r²SCAN predicts that monoclinic SnCoLa (C2/m) has a bulk modulus K of 53 GPa. r²SCAN predicts that orthorhombic CaScO4B (Pnma) has a bulk modulus K of 122 GPa. AM05 predicts that α-cobalt (P63/mmc) has a bulk modulus K of 245 GPa. In experiments on Co (P63/mmc), the bulk modulus is 191.4 GPa (hcp). r²SCAN predicts that monoclinic KBC9N3F5 (P21/c) has a bulk modulus K of 11 GPa. PET-OMat-S (machine-learned potential) gives In2Ga2AlN5 (I-4m2) a bulk modulus K of 149 GPa. HSE predicts that Mg3HgTe4 (P-43m) has a bulk modulus K of 38 GPa. r²SCAN+rVV10 gives Cs2KInSb2 (Ibam) a bulk modulus K of 15 GPa. LDA predicts that orthorhombic Ac4GeTe3 (Cmmm) has a bulk modulus K of 59 GPa. r²SCAN predicts that orthorhombic Pt4Pd3Hf (Immm) has a bulk modulus K of 226 GPa. r²SCAN predicts that orthorhombic RhFe5 (Cmmm) has a bulk modulus K of 191 GPa. GGA-PBEsol gives tetragonal Sn3Ge2Pb (I-4m2) a bulk modulus K of 45 GPa. r²SCAN gives orthorhombic Zn3PdZr2 (Fmmm) a bulk modulus K of 119 GPa. GGA-PBEsol gives monoclinic Al6NiCoRh4 (C2/m) a bulk modulus K of 201 GPa. r²SCAN predicts that hexagonal Ta3PbS6 (P63/mcm) has a bulk modulus K of 72 GPa. r²SCAN predicts that tetragonal Pt5ScSb (P4/mmm) has a bulk modulus K of 193 GPa. r²SCAN predicts that tetragonal aluminum arsenate (I41md) has a bulk modulus K of 233 GPa. Experimentally, AlAsO4 (trigonal, P3121) has a bulk modulus of 36 GPa. r²SCAN gives orthorhombic Mn5Mo5Si6 (Amm2) a bulk modulus K of 187 GPa. r²SCAN predicts that tetragonal Zr2Y2O5Se2 (I4/mmm) has a bulk modulus K of 122 GPa. r²SCAN predicts that BeB2ON2 (Cmc21) has a bulk modulus K of 312 GPa. r²SCAN predicts that RbInW2O8 (P-3m1) has a bulk modulus K of 32 GPa. r²SCAN predicts that monoclinic AlCa2GeP (P21/m) has a bulk modulus K of 54 GPa. r²SCAN predicts that orthorhombic Al6Rh5Mg (Immm) has a bulk modulus K of 177 GPa. r²SCAN predicts that orthorhombic AlZn5Rh6 (Cmmm) has a bulk modulus K of 199 GPa. r²SCAN gives CsCl-type ZnHo a bulk modulus K of 69 GPa. r²SCAN predicts that tetragonal HfUN2 (I41/amd) has a bulk modulus K of 230 GPa. GGA-PBEsol predicts that cubic ordered Si0.75Ge0.25C (P-43m) has a bulk modulus K of 212 GPa. r²SCAN+U+rVV10 predicts that monoclinic Mo2KO2Cl7 (C2/c) has a bulk modulus K of 14 GPa. vdW-DF2 predicts that rock salt europium monoxide has a bulk modulus K of 89 GPa. When EuO (Fm-3m) is measured, the bulk modulus is 118 GPa (high-pressure compression). r²SCAN gives NiAs-type AlP (P63/mmc) a bulk modulus K of 114 GPa. When AlP (F-43m) is measured, the bulk modulus is 95 GPa. r²SCAN+rVV10 gives cubic ordered Mg0.75Zn0.25Te (P-43m) a bulk modulus K of 42 GPa. MACE-MPA-0 (machine-learned potential) gives Sn4PbGeSi2 (Cm) a bulk modulus K of 44 GPa. r²SCAN gives tetragonal Cu4PtNi4 (I4/mmm) a bulk modulus K of 188 GPa.